Simulation summary

r²SCAN with spin–orbit coupling run on cubic TaRuSb (F-43m, #216), free carriers (electrons) (remark: The undoped crystal's own electrons and holes change the coefficient by 10 μV/K or more up to 10¹⁸ per cm³ at 900 K, and the second set's often at heavier doping and lower temperature too. Those values hang on the gap, and on giving electrons and holes the same relaxation time. HSE06 gives these bands a gap of 1.27 eV) finished: (PF/τ)_max (300 K, abs(S) ≥ 100 μV/K) = 7.2 ×10¹⁰ W/(m K² s), (PF/τ)_max (600 K, abs(S) ≥ 100 μV/K) = 21 ×10¹⁰ W/(m K² s)
vdW-DF2 run on cubic LiZnN (F-43m, #216) finished: lattice parameter a = 5.030 Å [observed: a = 4.9 Å]
DFT (r2SCAN) run on YNi3/ZnO(000-1) metal-semiconductor junction finished: specific interfacial energy = -2.73 J/m2
PET-MAD-S 1.6+D3(BJ) (machine-learned potential) run on tetragonal ScB4P5 (I-4, #82) (remark: without LO-TO splitting) finished: highest Γ-point phonon frequency = 695 1/cm
r²SCAN+rVV10 run on monoclinic AgC2O2 (P21/c, #14) finished: E_f = -0.40 eV/atom
DFT (r2SCAN) run on orthorhombic Cd2Hg2SSe2Te (Amm2, #38) finished: lowest optical-branch frequency at the BZ center (negative for an imaginary mode) = 15.89 1/cm
DFT (r2SCAN) run on hexagonal CaZnGe (P63/mmc, #194), (10-10) facet, terminated by 2 Ca, with ZnGe beneath finished: work function Φ = 2.52 eV
DFT (r2SCAN) run on AgCuZnSnTe4 (I-4), temperature: 300 finished: LTC in the direction of easiest heat flow at 300 K from the phonon Boltzmann equation at the r2SCAN level = 3.53 W/(m K), average LTC at 300 K excluding isotope scattering, from r2SCAN Boltzmann transport calculations = 3.50 W/(m K), τ_4ph⁻¹/τ_tot⁻¹ for heat-carrying modes (r2SCAN-BTE, T = 300 K) = 19.7 %, MFP below which phonons contribute 50% of κ_lat at 300 K (r²SCAN, BTE) = 130.0 nm, r2SCAN phonon thermal conductivity in the a direction at 300 K from Boltzmann transport theory = 3.53 W/(m K), lattice thermal conductivity along the b axis at 300 K (BTE, r2SCAN) = 3.53 W/(m K)
r²SCAN+rVV10 shifted to the HSE06 gap run on SnF4 (Cmmm) finished: n∞ = 1.53, ε_inf = 2.34, refractive index n (λ = 589 nm) = 1.54, double refraction at long wavelengths = 0.082, Δn(589 nm) = 0.085, Abbe no. = 67
r²SCAN+rVV10 run on hexagonal CaIn2P2(0001)/orthorhombic YF3(101) interface finished: interface separation energy = 0.61 J/m2, minimum distance across the interface d_min = 2.22 Å, interfacial dipole = 0.46 eV
r²SCAN+rVV10 shifted to the HSE06 gap run on SnN2F4 (P-1) finished: n(589 nm) at 16° from c = 1.40, refractive index for 589 nm light polarised at an angle of 20° to the a-axis = 1.43, refractive index n at 23° from [010] (λ = 589 nm) = 1.53
DFT (r2SCAN) run on tetragonal CrNi5As (P4/mmm, #123) finished: calculated density = 8.33 g/cm^3
DFT (r2SCAN) run on PtBiS (P213) finished: E_f = -0.37 eV/atom
DFT (r2SCAN) run on In2Ir2O7 (Fd-3m), (111) surface (remark: on the second side of (111), next to Ir and O) finished: activation barrier Ea for H2(ads) dissociation calculated with the r2SCAN functional = 0.65 eV, DFT-r2SCAN energy of side-by-side H2 dissociation products = -1.19 eV, r2SCAN transition-state energy for H2 dissociation = -0.22 eV
DFT-PBEsol run on hexagonal Co2Au2GaSb (P-6m2, #187) finished: average volume per atom = 14.9 Å³/atom
DFT (r2SCAN) run on μ-phase Ta7Fe6 finished: magnetization M = 0.00 μ_B/atom